formula; symmetry; system; theory; remark; V/N [Å³ per atom]; experiment
Cr2GaN MAX phase; -; -; r²SCAN; -; 11.6; -
Al2GeS; I-42d; -; PBEsol; -; 21.8; -
chalcopyrite AlCuSe2; -; [001] axis strained uniaxially by +0.5%; SCAN; -; 21.5; unstrained AlCuSe2 (I-42d): volume 21.54 Å³/atom (diffraction)
Cr4LaSe8; R-3m; -; r²SCAN; -; 24.5; -
Cu2Ni2Zn7; Imm2; -; r²SCAN; -; 12.8; -
Mg4ZnSe5; R-3m; -; r²SCAN; -; 20.1; -
NpH2; Fm-3m; +1.6% biaxial strain in the (001) plane; rVV10; not the ground state; 12.5; -
Sc3Ag3VTe8; R-3m; at 3 GPa; PBEsol; -; 25.0; -
NU; Fm-3m; -; revPBE; -; 14.6; volume 14.62 Å³/atom (diffraction)
Br2GeHoTm; P3m1; -; r²SCAN+rVV10; -; 27.8; -
ScHfAl6; P4/mmm; -; r²SCAN; -; 16.9; -
ILi2LuO6; R-3; under an applied pressure of 8 GPa; revTPSS; -; 10.4; -
Ca5Cu3; P4/mmm; -; r²SCAN; -; 26.8; -
AgCuGeHgTe4; P1; -; PBEsol; -; 29.7; -
CuGa2SiSr; Imm2; -; r²SCAN; -; 18.9; -
AuSeTa; C2/m; -; r²SCAN+rVV10; -; 19.1; -